Calculated properties

At the r2SCAN level, hcp Re in P63/mmc shows a nearest neighbours (Re–Re) of 2.74 Å. According to r2SCAN, Ga4GeS4 in Pa-3 has a lattice thermal conductivity in its best direction at 300 K by the Boltzmann equation in r2SCAN of 8.79 W/(m K). At the HSE06 level, beryllium on the germanium site (Be_Ge) in hexagonal Mn3Ge (1 in every 6 substituted) (remark: doubtful: it includes the strain energy of another functional's geometry) shows a substitution energy of 1.09 eV. At the r2SCAN+rVV10 level, C6H7N2NaO6 in P-1 shows a distance to the next valence band of 0.00 eV. According to r2SCAN, Mg2Au3Al2 in C2/m has an electrons per atom (filled shells, Au 5d) of 9.7, a band centre from the Fermi level (filled shells, Au 5d) of -5.69 eV, an electrons per atom (filled shells, Al 3p) of 2.6 and a band centre from the Fermi level (filled shells, Al 3p) of -3.86 eV. At the r2SCAN level, platinum monosilicide in P4/nmm shows a unscreened plasma energy of free electrons of 4.60 eV, a lowest plasmon of 21.27 eV, a sunlight absorbed by an opaque piece of 50 %, a daylight through a 10 nm film of 26 %, a width of hyperbolic range of 0.00 eV and a mean interband ε2 from 800 to 2500 nm of 19. Experimentally, PtSi (Pnma) has a plasma energy of 3.69 eV (film, IR ellipsometry). According to r2SCAN, SmTbEr2N4 in P2/m has an electron mass (at 6° from [101]) of 0.19 m_e and an electron mass (across that direction) of 0.18 m_e. According to r2SCAN, Ba2CaF6 in Immm has a vibrational free energy (50 K) of 37 meV/atom, a vibrational free energy (100 K) of 34 meV/atom, a vibrational free energy (200 K) of 18 meV/atom, a vibrational free energy (298 K) of -8 meV/atom, a vibrational free energy (600 K) of -129 meV/atom and a vibrational free energy (1000 K) of -350 meV/atom. According to WC, NbW4Co5 in P4/mmm has a computed band gap of 0.00 eV. At the r2SCAN level, CaAu5Zn2 in Immm shows an interband ε2 (0.5 eV) of 93, an interband ε2 (0.75 eV) of 53, an interband ε2 (1 eV) of 42, an interband ε2 (1.25 eV) of 38, an interband ε2 (1.5 eV) of 22 and an interband ε2 (2 eV) of 13. At the r2SCAN level, ZrCuAl5 in P4/mmm (remark: metallic, and in good metals electrons carry most of the heat) shows an electronic thermal conductivity by Wiedemann Franz at 300 K of 22 W/(m K), a bulk over shear modulus of 2.10, a longitudinal sound speed of 6.38 km/s, a transverse sound speed of 3.44 km/s, a mean sound speed of 3.84 km/s, a Debye temperature of 448 K and a minimum lattice thermal conductivity of 1.1 W/(m K). At the HSEsol level, ScPd2Cu(100) surface in I4/mmm (8.0 Å thick) shows a computed band gap of 0.00 eV. At the PBEsol level, SrMgAg2Si2 in C2/m shows a lattice constant a of 7.568 Å, a lattice constant b of 4.371 Å, a lattice constant c of 7.306 Å, a density of 5.274 g/cm³, a mean distance to the nearest neighbour of 2.708 Å and a mean distance from Ag to its 7 nearest neighbours of 2.717 Å. At the r2SCAN level, Fe3Co in Cmcm shows a field gradient Vzz (Co) of -0.43 ×10²¹ V/m², a field gradient's asymmetry (Co) of 0.20, a quadrupole coupling size (Co) of 4.40 MHz and a highest NQR line (Co) of 0.938 MHz. According to r2SCAN, BaPdGa2Ge in I4mm has a mean Bader basin volume (Ba) of 25.1 Å³, a mean Bader basin volume (Pd) of 23.1 Å³, a mean Bader basin volume (Ga) of 18.3 Å³ and a mean Bader basin volume (Ge) of 24.3 Å³. At the r2SCAN level, LaNbSi in P4/nmm shows a bulk modulus of 70 GPa.